[r²SCAN] CaFe6Al6 in Immm: formation enthalpy = -0.24 eV/atom
[HSE06] ordered Ba0.75Ca0.25O in Amm2: calculated bandgap energy = 3.75 eV
[r²SCAN+rVV10] C17H13Cl2NO4 in P-1: electron band mass = 9.30 m_e
[r²SCAN] O8 Se3 Sr2 in P-1: shear elastic modulus = 15.5 GPa, E = 40.0 GPa, Poisson's ratio = 0.29, density = 4.06 g/cm³, bulk modulus (K) = 28.2 GPa, universal anisotropy index A^U = 2.4
[r²SCAN] Au2 Ba1 Pt3 in P6/mmm: CIE 1976 lightness = 80, colour parameter a* = 0.00, CIELAB b* = 5, metric chroma C*_ab = 5
[r²SCAN] Ca1 F6 Sr2 in Immm: formation enthalpy = -4.23 eV/atom
[r²SCAN+rVV10] Cd1 I3 in C2: bulk-to-shear modulus ratio = 2.02, longitudinal sound velocity = 1.84 km/s, transverse elastic wave velocity v_t = 1.00 km/s, average sound velocity = 1.12 km/s, Debye temperature θ_D = 97 K, minimum lattice thermal conductivity κ_min = 0.18 W/(m·K)
[r²SCAN] Cu3 La1 O4 in Pm-3n (remark: may be too low, without LO-TO splitting): maximum phonon wavenumber = 562 cm-1
[r²SCAN] CdZnSeS in R3m: density = 5.00 g/cm³, energy above the lowest-energy combination of other phases = 86 meV atom⁻¹, E_coh per atom = 2.79 eV/atom
[r²SCAN] Ga1 Mg1 Pd4 Sc2 in R-3m: CIE 1976 lightness = 69, colour parameter a* = 4, CIELAB b* = 7, metric chroma C*_ab = 8
[HSE06] Cl4 Cr1 Li2 in C2/m: calculated minimum vertical gap between the valence and conduction bands = 3.35 eV
[r²SCAN+rVV10] tetragonal Cu2ZnGeS4(110) with a tetragonal Pt2Si(100) overlayer: smallest cross-interface atomic separation = 2.33 Å, interfacial dipole energy = -0.23 eV
[PET-OMAD-S (machine-learned potential)] Au1 Ru1 Sc2 in Fm-3m: atomic volume = 17.2 Å^3/atom
[r²SCAN] Ba2Ru4Ge3As in Amm2: C11 = 194 GPa, C12 = 41.4 GPa, C13 = 39.9 GPa, C22 = 191 GPa, C23 = 39.1 GPa, C33 = 68.6 GPa
[r²SCAN] Au1 Ba1 Ca1 Si3 in Fmmm: shortest Si–Si distance = 2.37 Å, NN Au–Si separation = 2.39 Å, NN Ba–Si separation = 3.35 Å, NN Ca–Au separation = 3.37 Å
[GGA-PBEsol] MgAlIn2 in I-4m2, +3% biaxial strain in the (001) plane, other dimensions held (remark: without LO-TO splitting): maximum zone-center phonon frequency (no LO-TO splitting) = 178 cm-1
[r²SCAN] Pb2TeO5 in C2/c: C11 = 102 GPa, C12 = 55.3 GPa, C13 = 64.6 GPa, C22 = 118 GPa, C23 = 47.3 GPa, C33 = 190 GPa
[r²SCAN] C1 Se1 Ti3(010) surface in Cmcm (remark: on the first side of (010), next to Ti): dissociation barrier of adsorbed H2 (r2SCAN) = 0.09 eV, r2SCAN dissociative adsorption energy of H2 (adjacent fragments) = -1.70 eV, r2SCAN transition-state energy for H2 dissociation = -0.35 eV
[r²SCAN] Er1 Hf1 Mo6 O24 Rb5 in R-3c: atomic volume = 17.6 Å^3/atom
[GGA-PBEsol] L12 MnPd3 in Pm-3m: lattice constant a = 3.853 Å, density = 10.87 g/cm³, ⟨d_NN⟩ = 2.724 Å, minimum interatomic distance = 2.724 Å
[r²SCAN+SOC] K3 S3 Tl1 in C2/m: r2SCAN gap with SOC = 2.27 eV
[CAM-B3LYP] Al2SeSCl2 in Pm: calculated bandgap energy = 7.68 eV
[r²SCAN+rVV10] Tl2PbCeI8 in P2/m: average partial charge on thallium by Bader partitioning = 0.60 e, average partial charge on lead by Bader partitioning = 1.03 e, average partial charge on cerium by Bader partitioning = 1.85 e, average partial charge on iodine by Bader partitioning = -0.51 e
[r²SCAN] Ir9 Ni1 Rh2 in P4/mmm: shortest Ir–Ir distance = 2.67 Å, NN Ni–Ir separation = 2.67 Å, NN Rh–Ir separation = 2.70 Å
[r²SCAN+U] Ni1 O4 S1 in Cmcm: mean onsite force constant of the nickel atoms = 183 N/m, mean onsite force constant of the sulfur atoms = 1234 N/m, mean onsite force constant of the oxygen atoms = 379 N/m
[r²SCAN] Ti2O2(BO3) in Cmcm (remark: the magnetic order is undecided): maximum atomic magnetic moment μ_max = 0.37 μB, magnetic polarization J = 0.14 T, Fermi-level spin polarization magnitude = 100 %, lowest energy among non-FM spin configurations, referenced to FM = 2 meV per magnetic atom
[BLYP] rock salt CdS: atomic volume = 22.1 Å^3/atom; vs lab value: CdS (F-43m): volume 24.81 Å³/atom (diffraction)
[HSE06] C6H18Cl4P2Re in P2_1/c: calculated minimum vertical gap between the valence and conduction bands = 3.11 eV
[r²SCAN] Mo1 Ta8(110) surface in I4/mmm: work function = 4.84 eV
[r²SCAN+rVV10] FeSn2 in I4/mcm, -2.4% biaxial strain in the (001) plane: net spin moment = 0.61 μ_B/atom
[r²SCAN] Fe4 Si7 Ta4(211) surface in I4/mmm: work function = 4.30 eV
[evGW0] Ca1 Te4 Y2 in P2/m: calculated bandgap energy = 2.05 eV